First-principles data

According to WC, CdHg2S2Se (space group R3m) (-2.25% biaxial strain in the (0001) plane) has an energy relative to the unstrained structure of 7.275 meV per atom and an avg. in-plane stress (+ = tension) of -1.937 GPa.
At the DFT-PBEsol level, La3AlC (space group Pm-3m) shows a density of states N(E) averaged over approximately EF ± 0.2 eV of 0.809 states/eV per atom.
According to DFT-r2SCAN, Cs2Ga2Sb2O7 (space group P-3m1) has an average Bader charge of Cs of 0.87 e, an average Bader charge of Ga of 1.96 e, an average Bader charge of Sb of 1.84 e and an average Bader charge of O of -1.33 e.
At the r2SCAN + SOC level, C11H15N5O3 (space group P-1) shows a spin-splitting energy ΔE (VB) of 0.00 meV, a valence-band spin-splitting constant of 0.00 eV Å, a spin splitting ΔCB of 0.00 meV and a spin-splitting strength α in the conduction band of 0.00 eV Å.
At the DFT-r2SCAN level, Ag3Ba2In (space group Cm) shows a λe-ph of 0.270 and an electron mean free path (EMFP) at room temperature of 5.829 nm.
According to DFT-r2SCAN, Ti2Zn3Zr3 (space group Immm) has a bare Drude plasma energy of 2.60 eV, a lowest principal unscreened plasma frequency of 1.44 eV, an energy of the lowest plasmon mode of 15.36 eV, an absorptance averaged over the solar spectrum in the opaque limit of 44 %, a fraction of daylight transmitted by a 10-nm-thick film of 21 % and a spectral width of the indefinite-permittivity range of 0.00 eV.
When PdSe2 (Pbca) is measured, the band gap is 0.4 eV (powder, resistivity). At the DFT-HSE06 level, 1T-PdSe2 shows a theoretical band gap Eg of 0.00 eV.
According to r2SCAN+rVV10, a R-3m Bi2Te3(0001)/P6_3/m Ba4Ta2O9(0001) junction has an ideal work of separation of 0.24 J/m^2, a shortest distance across the interface of 3.49 Å and an interface dipole potential step ΔV of 1.43 eV.